Calculated properties

- CsI2Br [#62]: r2SCAN+rVV10 shear modulus G 6.1 GPa, Young's modulus E 15.5 GPa, Poisson's ratio σ 0.28, ρ 4.55 g/cm^3, bulk modulus of elasticity 11.9 GPa, universal anisotropy index (5G_V/G_R + K_V/K_R − 6) 0.80
- Fe5As4 [#87]: r2SCAN+SOC magnetocrystalline anisotropy constant 0.46 MJ/m³, magnetocrystalline anisotropy energy 0.076 meV per magnetic atom, anisotropy field B_a 1.2 T, magnetic hardness parameter 0.76, theoretical limit of the magnetic energy product (BH)_max 200 kJ/m³, spin magnetization 1.00 T
- CoPtRuO6 [#163]: r2SCAN+U local magnetic moment on Co -2.51 μ_B, local magnetic moment on Pt 0.15 μ_B, local magnetic moment on Ru 1.36 μ_B, local magnetic moment on O 0.16 μ_B
- L10 PtFe [#123], -0.8% biaxial strain in the (001) plane: PET-OMat-S (machine-learned potential) (remark: not the ground state) volume 12.9 Å³ per atom; vs measured: unstrained PtFe (P4/mmm): volume = 13.70 Å³/atom (diffraction)